First-principles data

Compound  Symmetry  System  Method  Result
CaYIO₆  #163  -  a hybrid's calculation of manganese's light (HSE06 ΔSCF on r2SCAN+U's structure, scaled to measurement)  luminescence energy of divalent manganese 2.331 eV
antiperovskite Ba₃SnO  #221  uniaxial strain ε = -3% along [001]  MACE-MPA-0 (machine-learned potential)  energy relative to the unstrained structure 6.416 meV atom⁻¹; tension-positive uniaxial stress -2.124 GPa
ordered CdTe₀.₅S₀.₅  #122  -  r2SCAN + spin-orbit coupling  intrinsic Saa(600 K) -748 μV/K; intrinsic Saa(900 K) -504 μV/K; intrinsic c-axis thermopower at 600 K -655 μV/K; intrinsic c-axis thermopower at 900 K -457 μV/K
LaFeSiN  #129  -  r²SCAN  3p orbital population per Si atom (occupied states) 2.6; centre of gravity of the occupied Si 3p states with respect to the Fermi energy -3.62 eV; 2p orbital population per N atom (occupied states) 4.0; centre of gravity of the occupied N 2p states with respect to the Fermi energy -3.72 eV